Computed values

Within r2SCAN, harmonic, at constant volume, L21 Cu2InZr is found to have a harmonic heat capacity CV at 298 K (r2SCAN) of 96.0 J/(mol K).
Within PBEsol, quasi-harmonic to first order, at constant pressure, alpha-LiGaO2 [R-3m] is found to have a Cp at 300 K (PBEsol) of 79.6 J/(mol K).
LiNiO2 [C2/m] was studied in PBEsol, harmonic, where its ω_upper/ω_lower for the first phonon band gap (PBEsol, 1 if none) equals 1, its ZPE (PBEsol) equals 65.0 meV/atom, its S_vib (298 K, PBEsol) equals 67.6 J/(mol K) and its constant-volume heat capacity at 298 K (PBEsol, harmonic approximation) equals 78.0 J/(mol K).
Within PBEsol, harmonic, at constant volume, ZrSnTe [P4/nmm] (element: Te) is found to have a constant-volume heat capacity at 298 K (PBEsol, harmonic approximation) of 72.0 J/(mol K).
Within PBEsol, harmonic, Ba3Cu2Li4S6 [I4/mmm] (element: Cu) is found to have an ω_upper/ω_lower for the first phonon band gap (PBEsol, 1 if none) of 1.03, a ZPE (PBEsol) of 39.2 meV/atom, a S_vib (298 K, PBEsol) of 466 J/(mol K), a constant-volume heat capacity at 298 K (PBEsol, harmonic approximation) of 336 J/(mol K), a phonon band centre of the Cu sublattice (DFT-PBEsol) of 102 cm-1 and a one-dimensional root mean square displacement of copper atoms at 298 K (PBEsol) of 0.128 angstrom.
Within PBEsol, quasi-harmonic to first order, at constant pressure, with the electrons' part, if any, Zr5Pb3Sb [P63/mcm] is found to have a Cp at 300 K (PBEsol) of 222.3 J/(mol K).
fluorite-type cobalt disilicide (CoSi2) was studied in PBEsol, where its lowest Γ-point phonon frequency excluding acoustic modes (imaginary reported as negative) equals 340.7 cm-1, its average linear thermal expansion coefficient at 300 K equals 8.116 ppm/°C, its macroscopic Grüneisen parameter at 300 K equals 1.675, its Cp at 300 K equals 64.71 J/(mol K) and its standard entropy at 298.15 K equals 61.35 J/(mol K). Experiment gives CoSi2 (Fm-3m) a linear thermal expansion coefficient of 10.14 10⁻⁶/K, a heat capacity of 65.47 J/(mol K) (298.15 K) and a standard entropy of 15.3 cal/(mol K) (CaF2 type, 298 K).
Within a learned potential, harmonic, at constant volume, on a structure that the potential relaxed and DFT didn't, Ag3Mo2Tc3Zn4 [P4/mmm] is found to have a MLIP harmonic CV(298 K) of 284 J/(mol K).
body-centered cubic sodium (Na) (under 8 GPa pressure) was studied in LDA, where its average linear thermal expansion coefficient at 300 K equals 14.41 ppm/°C, its macroscopic Grüneisen parameter at 300 K equals 0.834, its Cp at 300 K equals 24.39 J/(mol K) and its standard entropy at 298.15 K equals 37.79 J/(mol K). In experiments on Na (Im-3m) at ambient pressure, the linear thermal expansion coefficient is 71 10⁻⁶/K, the Grüneisen parameter is 1.3, the heat capacity is 28.4 J/(mol K) (293 K) and the standard entropy is 12.3 cal/(mol K) (298 K, heat capacity integration).
B6MoTi2 [R-3m] was studied in PBEsol, where its average linear thermal expansion coefficient at 300 K equals 5.201 ppm/°C, its macroscopic Grüneisen parameter at 300 K equals 1.478, its Cp at 300 K equals 138.42 J/(mol K) and its standard entropy at 298.15 K equals 95.31 J/(mol K).
Within PET-MAD, harmonic (on a structure that the potential relaxed and DFT didn't), Al2CaNi3 [P6/mmm] (element: Ca) is found to have a MLIP ratio of the top to the bottom of the first phonon gap (1 if gapless) of 1.08, a vibrational zero-point energy calculated with a machine learning force field of 39.4 meV/atom, a vibrational entropy at 298 K from a machine-learning potential of 166.2 J/(mol K), a MLIP harmonic CV(298 K) of 135.6 J/(mol K), a MLIP-predicted mean calcium phonon frequency of 185 cm-1 and an rms displacement of Ca along one axis at 298 K from a machine-learned potential of 0.093 angstrom.
Within PBEsol, AgAl3 [P4/mmm] is found to have a standard entropy at 298.15 K of 126.96 J/(mol K).
H3LiO5Se [P1] was studied in a learned potential, harmonic, on a structure that the potential relaxed and DFT didn't, where its MLIP ratio of the top to the bottom of the first phonon gap (1 if gapless) equals 1.04, its vibrational zero-point energy calculated with a machine learning force field equals 149.4 meV/atom and its vibrational entropy at 298 K from a machine-learning potential equals 148 J/(mol K).
Within PBEsol, padmaite (BiPdSe) is found to have a lowest Γ-point phonon frequency excluding acoustic modes (imaginary reported as negative) of 50.93 cm-1, an average linear thermal expansion coefficient at 300 K of 9.483 ppm/°C, a macroscopic Grüneisen parameter at 300 K of 1.477, a Cp at 300 K of 74.22 J/(mol K) and a standard entropy at 298.15 K of 124.32 J/(mol K).
Within PBEsol, TaTiC2 [P4/mmm] is found to have a standard entropy at 298.15 K of 64.48 J/(mol K).
Ba4ClFN2 [R-3m] was studied in PBEsol, harmonic, where its S_vib (298 K, PBEsol) equals 326.4 J/(mol K), its min ωph(q) over cell-doubling q (PBEsol, < 0 if imaginary) equals 17 cm-1, its highest zone-centre vibrational frequency in PBEsol neglecting LO–TO splitting equals 420 cm-1, its average phonon frequency (PBEsol) equals 132 cm-1, its ZPE (PBEsol) equals 24.6 meV/atom and its ω_upper/ω_lower for the first phonon band gap (PBEsol, 1 if none) equals 1.
Within PBEsol, AlBPSb [P3m1] is found to have a standard entropy at 298.15 K of 86.88 J/(mol K).
Within LDA, galena (lead(II) sulfide) (PbS) (input structure: Pmmn, No. 59) is found to have an average linear thermal expansion coefficient at 300 K of 15.85 ppm/°C, a Cp at 300 K of 49.52 J/(mol K) and a standard entropy at 298.15 K of 85.98 J/(mol K). Experiment gives it a linear thermal expansion coefficient of 19 10⁻⁶/K (galena, 300 K), a heat capacity of 47.8 J/(mol K) (NaCl type, 300 K) and a standard entropy of 91 J/(mol K) (298 K).
Within PBEsol, AlB2-type molybdenum diboride (MoB2) (under 20 GPa pressure) is found to have a lowest Γ-point phonon frequency excluding acoustic modes (imaginary reported as negative) of 339.4 cm-1, an average linear thermal expansion coefficient at 300 K of 6.802 ppm/°C, a macroscopic Grüneisen parameter at 300 K of 2.460, a Cp at 300 K of 49.35 J/(mol K) and a standard entropy at 298.15 K of 47.91 J/(mol K). In experiments on MoB2 (AlB2 type, P6/mmm) at ambient pressure, the linear thermal expansion coefficient is 7.7 10⁻⁶/K.
chalcopyrite lithium gallium telluride (LiGaTe2) [I-42d] was studied in PBEsol, where its average linear thermal expansion coefficient at 300 K equals 9.265 ppm/°C, its macroscopic Grüneisen parameter at 300 K equals 0.620, its Cp at 300 K equals 93.48 J/(mol K) and its standard entropy at 298.15 K equals 154.04 J/(mol K). In the lab, it shows a linear thermal expansion coefficient of 9.8 10⁻⁶/K (chalcopyrite, 303 to 563 K, variable-temperature powder XRD).
Within a learned potential, quasi-harmonic to first order, at constant pressure, on a structure that the potential relaxed and DFT didn't, InPd2Tb2 [Immm] is found to have a Cp at 300 K (MLIP) of 124.5 J/(mol K).
1T-Li2MnO2 was studied in harmonic phonons (r2SCAN, with PBE+U's Born charges), where its frequency of the most unstable phonon mode from r2SCAN (negative, or 0 if all modes are stable) equals 0 cm-1, its maximum phonon wavenumber at the r2SCAN level equals 677 cm-1, its mode-averaged phonon frequency ω_avg from the r2SCAN meta-GGA equals 374 cm-1, its ratio of upper to lower edge energy of the lowest-energy phonon gap with the r2SCAN meta-GGA (taken as 1 if gapless) equals 1, its DFT-r2SCAN zero point energy equals 69.5 meV/atom and its vibrational entropy S_vib at 298 K (r2SCAN) equals 83.5 J/(mol K).
Within PBEsol, quasi-harmonic to first order, at constant pressure, with the electrons' part, if any, AlSiSr [P-6m2] is found to have a Cp at 300 K (PBEsol) of 70.2 J/(mol K).
Ca4SeS3 [Cmmm] was studied in r2SCAN+rVV10, harmonic, at constant volume, where its harmonic heat capacity CV at 298 K (r2SCAN) equals 184.8 J/(mol K).
Ag2KP4 [I4/mmm] (element: K) was studied in a learned potential, harmonic, on a structure that the potential relaxed and DFT didn't, where its MLIP ratio of the top to the bottom of the first phonon gap (1 if gapless) equals 1.09, its vibrational zero-point energy calculated with a machine learning force field equals 37.6 meV/atom, its vibrational entropy at 298 K from a machine-learning potential equals 239.4 J/(mol K), its MLIP-predicted mean potassium phonon frequency equals 90 cm-1 and its rms displacement of K along one axis at 298 K from a machine-learned potential equals 0.171 angstrom.
Within LDA, cubic tantalum carbide (TaC) is found to have an average linear thermal expansion coefficient at 300 K of 5.199 ppm/°C, a macroscopic Grüneisen parameter at 300 K of 1.986, a Cp at 300 K of 37.16 J/(mol K) and a standard entropy at 298.15 K of 41.22 J/(mol K). Measurements on it find a linear thermal expansion coefficient of 7.08 10⁻⁶/K (polycrystal, 98.3% dense, 298 to 2273 K), a heat capacity of 36.6 J/(mol K) (cubic) and a standard entropy of 10.1 cal/(mol K) (298 K).
GeTb2Te [R-3m] was studied in PBEsol, harmonic, at constant volume, where its constant-volume heat capacity at 298 K (PBEsol, harmonic approximation) equals 96.8 J/(mol K).
Within PET-OMAD, harmonic (on a structure that the potential relaxed and DFT didn't), CaFNZn [R-3m] (element: Zn) is found to have a MLIP ratio of the top to the bottom of the first phonon gap (1 if gapless) of 1, a vibrational zero-point energy calculated with a machine learning force field of 50.3 meV/atom, a vibrational entropy at 298 K from a machine-learning potential of 93.6 J/(mol K), a MLIP harmonic CV(298 K) of 85.2 J/(mol K), a MLIP-predicted mean zinc phonon frequency of 164 cm-1 and an rms displacement of Zn along one axis at 298 K from a machine-learned potential of 0.086 angstrom.
vacancy-ordered double perovskite cesium hexabromopalladate(IV) (Cs2PdBr6) was studied in PET-MAD, harmonic (on a structure that the potential relaxed and DFT didn't), where its MLIP ratio of the top to the bottom of the first phonon gap (1 if gapless) equals 1.41, its vibrational zero-point energy calculated with a machine learning force field equals 18.5 meV/atom, its vibrational entropy at 298 K from a machine-learning potential equals 442.8 J/(mol K) and its MLIP harmonic CV(298 K) equals 218.7 J/(mol K).
NbTaMo2 [Cmmm] was studied in PET-OMAD-S (machine-learned potential), where its lowest Γ-point phonon frequency excluding acoustic modes (imaginary reported as negative) equals 87.34 cm-1, its average linear thermal expansion coefficient at 300 K equals 6.104 ppm/°C, its macroscopic Grüneisen parameter at 300 K equals 1.605, its Cp at 300 K equals 95.00 J/(mol K) and its standard entropy at 298.15 K equals 128.08 J/(mol K).
Ni2ZnZr [Fm-3m] was studied in PBEsol, harmonic, where its ω_upper/ω_lower for the first phonon band gap (PBEsol, 1 if none) equals 1.1, its ZPE (PBEsol) equals 28.7 meV/atom, its S_vib (298 K, PBEsol) equals 140.0 J/(mol K) and its constant-volume heat capacity at 298 K (PBEsol, harmonic approximation) equals 94.8 J/(mol K).
Within r2SCAN+rVV10, harmonic, Th3Ni3Sb4 [I-43d] (element: Sb) is found to have a ratio of upper to lower edge energy of the lowest-energy phonon gap with the r2SCAN meta-GGA (taken as 1 if gapless) of 1.04, a DFT-r2SCAN zero point energy of 24.3 meV/atom, a vibrational entropy S_vib at 298 K (r2SCAN) of 383 J/(mol K), a mean vibration frequency of antimony atoms with the r²SCAN meta-GGA of 136 cm-1, an average force constant of the Sb atoms from the r2SCAN meta-GGA of 142 N/m and a 1D u_rms(Sb) at 0 K (r2SCAN) of 0.0335 angstrom.